DFT results

[PBEsol] galena (lead monosulfide) in Fm-3m: lattice constant a = 5.898 Å, density = 7.747 g/cm³, mean distance to the nearest neighbour = 2.949 Å; vs expt.: a = 5.94 Å (300 K), density = 7.6 g/cm³ (galena)
[PBEsol] beta-trigermanium tetranitride in P63/m: lattice constant a = 8.094 Å, lattice constant c = 3.098 Å, density = 5.176 g/cm³, mean distance to the nearest neighbour = 1.846 Å, shortest distance between two atoms = 1.843 Å; vs expt.: a = 8.038, c = 3.074 Å (powder); Ge3N4 (hexagonal): density = 5.25 g/cm³ (powder, 298 K)
[PBEsol] Zn2CdS2Te in P3m1: lattice constant a = 4.073 Å, lattice constant c = 9.993 Å, density = 5.030 g/cm³, mean distance to the nearest neighbour = 2.425 Å
[r2SCAN] Ta2NbN3 in R32, +1.2% biaxial strain in the (0001) plane: lattice constant a = 5.162 Å, lattice constant c = 8.619 Å, density = 12.45 g/cm³, mean distance to the nearest neighbour = 2.234 Å, shortest distance from N to its first shell of neighbours = 2.232 Å, longest distance from N to its first shell of neighbours = 2.248 Å
[PBEsol] ZrTa4C5 in I4/m: lattice constant a = 7.087 Å, lattice constant c = 4.483 Å
[PBEsol] NbInC2 in P63mc, P_C defect (next to 3 In and 1 Nb), 1 in 16: lattice constant a = 3.551 Å, lattice constant c = 11.41 Å, mean distance from the doped site to its 4 nearest neighbours = 2.425 Å, change in volume per atom = 2.404 %
[PBEsol] cubic dilithium sulfide, at 20 GPa: lattice constant a = 5.155 Å, density = 2.227 g/cm³, mean distance to the nearest neighbour = 2.232 Å, shortest distance from Li to its first shell of neighbours = 2.232 Å, longest distance from Li to its first shell of neighbours = 2.232 Å, change in volume = -24.26 %; vs expt.: Li2S (Fm-3m) at ambient pressure: density = 1.66 g/cm³ (given as specific gravity); Li2S (fluorite, Fm-3m) at ambient pressure: a = 5.7 Å
[PBEsol] fluorite europous fluoride, O_F defect, 1 in 16: lattice constant a = 5.723 Å, mean distance from the doped site to its 4 nearest neighbours = 2.358 Å, change in volume per atom = -1.404 %